First-principles data

r²SCAN predicts that Rb3TeF8 (I-42m) has a V/N of 18 A^3/atom.
optB88-vdW predicts that SrHN (I4mm, no. 107) has a V/N of 15 A^3/atom.
r²SCAN gives MoWGe4 (Cmmm) (at 9 GPa) a V/N of 14 A^3/atom.
r²SCAN predicts that Sc2NiAs (Amm2) has a V/N of 18 A^3/atom.
r²SCAN gives Cs2PbBrI3 (Immm) a V/N of 52 A^3/atom.
r²SCAN predicts that Hf2TiCu2Zn5 (P4/mbm, no. 127) has a V/N of 15 A^3/atom.
r²SCAN gives Hf2ZrC2 (R-3m, no. 166) a V/N of 15 A^3/atom.
HSE06 gives V2CrFe (Fm-3m, no. 225) a V/N of 12 A^3/atom.
r²SCAN gives Cu3NbTe2Se2 (Cmm2, no. 35) a V/N of 25 A^3/atom.
r²SCAN predicts that Ti3Nb2Mn6Sn (P-3m1, no. 164) has a V/N of 16 A^3/atom.
r²SCAN predicts that MgZrMoO6 (P42nm) has a V/N of 12 A^3/atom.
r²SCAN gives Ta4PdPt5 (Amm2) a V/N of 16 A^3/atom.
r2SCAN+rVV10 predicts that elpasolite Cs2LiYCl6 has a V/N of 28 A^3/atom. In experiments on it, the volume is 28.82 Å³/atom (diffraction).
r²SCAN predicts that KAu5 (P6/mmm, no. 191) has a V/N of 21 A^3/atom. Experiment gives it a volume of 20.75 Å³/atom (diffraction).
r2SCAN+D3(BJ) gives CaIn2S4 (R3m, no. 160) a V/N of 25 A^3/atom. Experimentally, CaIn2S4 (Fd-3m) has a volume of 22.33 Å³/atom (diffraction).
SOGGA11 gives ordered Ge0.75Si0.25 (Pmma, no. 51) a V/N of 22 A^3/atom.